Simulation summary

We ran hybrid DFT (HSE06) on As2Be2Ca (P-3m1) and found that its computed direct band gap is 2.10 eV and its computed energy gap including spin-orbit interaction is 1.14 eV. When C16H6AuCuF10N2 (P1) is calculated with r²SCAN+rVV10, the computed direct band gap is 2.73 eV and the computed energy gap including spin-orbit interaction is 2.65 eV. When Cs2HgTe (Fm-3m) is calculated with hybrid DFT (HSE06), the computed direct band gap is 2.68 eV, the computed energy gap including spin-orbit interaction is 2.21 eV and the computed lowest direct energy gap with spin–orbit effects is 2.38 eV. When CuIn5Se8 (P-42m) is calculated with DFT (r2SCAN), the computed direct band gap is 0.48 eV. In experiments on CuIn5Se8 (P-42m), the band gap is 1.32 eV (film).